Calculated properties

Co in place of Ni at the interface of NiSi(001) on Si(001), 1.12×10¹⁴ per cm² by r2SCAN (remark: an idealized interface; this method failed its lab check) => n-type SBH modulation by the interfacial dopant, relative to the undoped contact -0.03 eV
ZrF₄·3H₂O [P-1] by r²SCAN+rVV10 => second-order elastic constant C24 17.2 GPa, second-order elastic constant C25 -2.9 GPa, second-order elastic constant C26 6.1 GPa, second-order elastic constant C34 19.6 GPa, second-order elastic constant C35 -1.4 GPa, second-order elastic constant C36 11.1 GPa
Zr₂WTi₂C₅ (zirconium tungsten titanium carbide) [R3m], under uniaxial strain of -1% in the [0001] direction by OFR2 => density of states N(E) averaged over approximately E_F ± 0.2 eV 0.257 states/eV per atom
film of Ni₃P (110) [I-4] on ZnTe (110) [F-43m] by r²SCAN+rVV10 with HSE06 band edges (remark: this method failed a lab check: a barrier's change between two metals on one substrate) => E_c − E_F at the interface 1.08 eV, E_F − E_v at the interface 0.96 eV
Hg₃Cd₈TcTe₁₂ (mercury cadmium technetium telluride) [P1] by r²SCAN+rVV10 => magnetization M 0.00 μ_B/atom
Y₄CoSn₈ intermetallic [Pmm2] by r2SCAN => second-order elastic constant C44 36.2 GPa, second-order elastic constant C55 38.2 GPa, second-order elastic constant C66 54.9 GPa
MoO₂ (100) [P4₂/mnm]/BaTiO₃ (100) [Amm2] stack by r²SCAN+rVV10 (remark: this method failed a lab check: work of separation) => work per unit area to separate the interface into two free surfaces 0.55 J/m²
BaTi(PO₄)₂ [P-3m1] by r2SCAN (remark: has imaginary modes; without LO-TO splitting) => highest optical phonon frequency at Γ 1200 cm⁻¹
β-(Al₀.₇₅Ga₀.₂₅)₂O₃/β-(Al₀.₆₂₅Ga₀.₃₇₅)₂O₃ interface on β-Al₀.₇₅Ga₁.₂₅O₃(−201) by a dielectric-dependent hybrid+SOC => ΔE_c (β-(Al0.625Ga0.375)2O3 relative to β-(Al0.75Ga0.25)2O3) -0.176 eV, theoretical band gap of β-(Al0.75Ga0.25)2O3 6.859 eV, theoretical band gap of β-(Al0.625Ga0.375)2O3 6.578 eV
YbSn(PO₄)₂ [C2/c] by r2SCAN => formation energy per atom -2.52 eV atom⁻¹
Li₄NiCo₃(PO₄)₄ [Pm] by r²SCAN+U => minimum phosphorus–oxygen bond distance d_min 1.52 angstrom, minimum cobalt–oxygen bond distance d_min 2.05 angstrom, minimum nickel–oxygen bond distance d_min 2.05 angstrom, minimum lithium–oxygen bond distance d_min 2.07 angstrom
HfSiO4 [I41/amd], F on O's site next to N on O's site by r2SCAN => lowest energy found at a separation of 3.36 Å relative to the nearest-neighbor pair (charge state 0) 0.41 eV, lowest energy found at a separation of 4.03 Å relative to the nearest-neighbor pair (charge state 0) 0.25 eV, lowest energy found at a separation of 4.14 Å relative to the nearest-neighbor pair (charge state 0) 0.43 eV, lowest energy found at a separation of 4.19 Å relative to the nearest-neighbor pair (charge state 0) 0.21 eV, lowest energy found at a separation of 4.53 Å relative to the nearest-neighbor pair (charge state 0) 0.43 eV, lowest energy found at a separation of 4.9 Å relative to the nearest-neighbor pair (charge state 0) 0.38 eV
cubic CdSe [F-43m], under uniaxial strain of +1.5% in the [110] direction by HSE06 => V/N 29.1 Å³ per atom [experiment: unstrained CdSe (P63mc): volume = 28.05 Å³/atom (diffraction)]
MoS₃ (molybdenum sulfide) [Imma], +2% equibiaxial strain in (001) by LDA => density of states N(E) averaged over approximately E_F ± 0.2 eV 0.681 states/eV per atom
TiTe₃ (titanium telluride) [P2₁/m], (101) facet by r²SCAN+rVV10 => specific surface energy 0.26 J/m²
YCo2SiB [I4mm] by r2SCAN => formation energy per atom -0.57 eV atom⁻¹